Crystal, Symmetry, System, Method, Remark, Theoretical Eg [eV], lab value
Ba2CeThO6, P21/c, -, r²SCAN, -, 2.4, -
CeZrGe2O8, I-4m2, -, HSE06, -, 3.8, -
Sr4TeS3, Pm-3m, -, PBEsol, -, 2.0, -
BiPtInO6, P42nm, -, HSE06, -, 1.0, -
Pd2Si3, P63/mmc, "under uniaxial strain of +2.4% in the [0001] direction, other dimensions fixed", HSE06, -, 0.0, -
CaAl2Po4, I422, -, HSE06, -, 1.4, -
AgBSnO4, I-4, -, HSE06, -, 2.4, -
TbH3, C2/m, -, HSE06, 4f levels left out, 1.9, -
CaCuAs, P63/mmc, -, r²SCAN, -, 0.1, -
Pb2Ti3O8, C2/m, -, r2SCAN+rVV10, -, 1.9, -
MgZn2F6, P-31m, -, HSE06, -, 7.1, -
C10H8Cl2Cu2N2, P21/c, -, HSE06, -, 1.9, -
Na3YTi2Te6, C2/m, -, HSE06, -, 0.8, -
SrSnN2, R-3m, -, HSE06, -, 2.2, -
Rb2Sr2Ca5, P-3m1, -, HSE06, -, 0.0, -
K3SnAs3, Cm, -, HSE06, -, 0.0, -
B7P2N3Sb2, R3m, -, HSE06, -, 0.0, -
Bi3O4Cl, C2/c, geometry optimized with r2SCAN, "G0W0@r2SCAN, plus r2SCAN's shift by spin-orbit coupling", -, 3.8, "optical gap 2.79 eV (powder, indirect)"
Ba7Fe8CrAs16O44, Pm, -, r2SCAN+U, -, 2.5, -
In3AlN4, Cm, -, HSE06, -, 1.4, -
Sc2Co2Sn, Immm, -, HSE06, -, 0.0, -
Fr2Rb2Cu3AgTe4, Cm, -, HSEsol, -, 1.2, -
Be2HfF8, P4/nnc, -, r2SCAN0, -, 10.4, -
Mg2InSbN4, Pc, -, r²SCAN, -, 1.6, -
LaTe3, Cmcm, -, r2SCAN+rVV10, -, 0.0, "band gap 0 eV (a metal, no gap)"
AgTaWO6, R3, -, HSE06, -, 3.2, -
NaO, P63/mmc, at 1.5 GPa, HSE06, -, 4.0, -
GaSc2Al2N5, C2, -, PBEsol, -, 2.7, -
Rb2LiIrI2Br4, C2/m, -, HSE06, -, 2.9, -
Co3Pt2Cu2, C2/m, -, PBEsol+DMFT, -, 0.0, -
SrCuAsF7, P21/m, -, r²SCAN, -, 2.4, -
ZrNbW2Ge2, P4mm, -, HSE06, -, 0.0, -